According to DFT (r2SCAN), KBaP (space group F-43m, No. 216) has a volume of 37.1 Å³ per atom.
At the r²SCAN+U level, HfV2O4(OH)2 (space group Pnma, No. 62) shows a volume of 10.2 Å³ per atom.
According to DFT (r2SCAN), ScMg8Pt6 (space group R-3, No. 148) has a volume of 18.6 Å³ per atom.
According to DFT (PBEsol), SrNiSeO6 (space group P312, No. 149) has a volume of 12.3 Å³ per atom.
At the DFT (r2SCAN) level, Hf6N (space group P-31m, No. 162) shows a volume of 19.6 Å³ per atom.
According to DFT (r2SCAN), Ba2CuAu6Ge (space group R-3m) has a volume of 24.1 Å³ per atom.
According to r²SCAN+rVV10, LiSnP (space group P63mc) has a volume of 22.1 Å³ per atom.
According to optB88-vdW, HSF (space group P212121) (remark: doubtful: it relaxed to a cell whose proportions differ from the given one's by over 8%) has a volume of 11.8 Å³ per atom.
According to MACE-MPA-0 (machine-learned potential), sodium gallate (space group P63/mmc, No. 194) has a volume of 12.7 Å³ per atom. Experimentally, NaGaO2 (Pna21) has a volume of 13.12 Å³/atom (diffraction).
At the DFT (r2SCAN) level, TiMo2B2 (space group P4/mbm, No. 127) shows a volume of 11.2 Å³ per atom.
At the r²SCAN+U level, NiPdTeO6 (space group P42nm, No. 102) shows a volume of 10.7 Å³ per atom.
According to HSE12s, KHgH3 (space group Pm-3m, No. 221) has a volume of 13.7 Å³ per atom.
At the DFT (r2SCAN) level, MgGaAlS4 (space group I-4) shows a volume of 22.1 Å³ per atom.
According to r²SCAN+rVV10, ordered In0.5Ga2.5As2 (space group R3m, No. 160) has a volume of 23.6 Å³ per atom.
According to DFT (r2SCAN), Y3Ni4Si4 (space group Immm, No. 71) has a volume of 15.9 Å³ per atom.
At the PET-OMat-S (machine-learned potential) level, ordered In0.5Ga0.5S (space group Pmn21, No. 31) (-0.8% uniaxial strain parallel to [010]) (remark: doubtful: it relaxed to a cell whose proportions differ from the given one's by over 8%) shows a volume of 25.6 Å³ per atom.
At the DFT (PBEsol) level, C15 EuIr2 shows a volume of 17.9 Å³ per atom.
At the DFT (r2SCAN) level, CrB-type scandium monosilicide ((100) biaxial strain, ε = +3%) shows a volume of 18.9 Å³ per atom.
At the rMS-RPBEl level, ordered CsLaS0.5Se1.5 (space group P3m1, No. 156) ((0001) biaxial strain, ε = +0.75%) shows a volume of 37.1 Å³ per atom.
At the r²SCAN+rVV10 level, La8SnSb3Te4 (space group R-3m, No. 166) shows a volume of 34.5 Å³ per atom.
At the DFT (PBEsol) level, Na3LuF6 (space group R3) shows a volume of 14.4 Å³ per atom.
According to DFT (r2SCAN), La6Pt3C (space group P21/c, No. 14) has a volume of 28.1 Å³ per atom.
According to DFT (r2SCAN), HfZrN (space group P3m1, No. 156) has a volume of 15.9 Å³ per atom.
According to DFT-LDA, 4H-zinc(II) sulfide (space group P63mc, No. 186) (-1% uniaxial strain parallel to [11-20]) has a volume of 18.6 Å³ per atom. In the lab, unstrained ZnS (4-layer polytype, P63mc) shows a volume of 19.81 Å³/atom (diffraction).
According to PET-MAD-S 1.6 (machine-learned potential), CaInAlTe4 (space group P4/nbm, No. 125) has a volume of 33.8 Å³ per atom.
According to AM05, Cu2Ga3 (space group P-3m1) (+2.25% uniaxial strain along [0001]) has a volume of 15.0 Å³ per atom.
At the r²SCAN+D3(BJ) level, KCuO (space group I4/mmm, No. 139) ((001) biaxial strain, ε = +1.5%) shows a volume of 19.5 Å³ per atom. Measurements on unstrained KCuO (I4/mmm) find a volume of 19.82 Å³/atom (diffraction).
According to r²SCAN+D3(BJ), P8Te9 (space group R-3m, No. 166) has a volume of 24.1 Å³ per atom.
At the PET-OMat-S (machine-learned potential) level, TiMnFe2Ir2Al2 (space group P-4m2, No. 115) (P-4m2-type order, 100% pairs of dissimilar atoms) shows a volume of 13.0 Å³ per atom.
According to DFT (r2SCAN), ScHfAs2 (space group P4/mmm, No. 123) has a volume of 19.9 Å³ per atom.
At the DFT (PBEsol) level, Y4Zr4PbSb3 (space group I4mm) shows a volume of 24.9 Å³ per atom.
At the PET-OMat-S (machine-learned potential) level, Y5Ge3 (space group P63/mcm, No. 193) (P = 3 GPa) shows a volume of 24.2 Å³ per atom.